Calculated properties

| Crystal | Symmetry | Method | Remark | Formation enthalpy [eV per atom] | experiment |
|---|---|---|---|---|---|
| sodium trifluoromanganate | No. 62 | rVV10 | - | -2.6 | - |
| L21 Co2TiAl | - | revTPSS | - | -0.6 | formation enthalpy -220 kJ/mol (powder, 298 K, high-temperature direct synthesis calorimetry) |
| Cu2SiTe3 | No. 9 | DFT-r2SCAN | - | -0.1 | - |
| SrZnGa4 | No. 191 | DFT-HSE06 | - | -0.2 | - |
| Cr2GeTeO8 | No. 65 | r²SCAN+U | - | -1.9 | - |
| RuCo2Ag | No. 156 | DFT (LDA) | doubtful: it includes the strain energy of another functional's geometry | 0.3 | - |
| SrMg5As4 | No. 164 | DFT (LDA) | - | -0.8 | - |
| chloronitrobenzene | No. 2 | r²SCAN+rVV10 | - | -0.3 | - |
| Pb4Cd3S3Se4 | Cm | DFT (LDA) | doubtful: it includes the strain energy of another functional's geometry | -0.5 | - |
| clinopyroxene SrMnGe2O6 | - | r²SCAN+U+rVV10 | - | -2.3 | - |
| lead(II) tellurite | No. 14 | DFT-r2SCAN | - | -1.2 | - |
| LiThHg2 | Fm-3m | DFT-r2SCAN | - | -0.3 | - |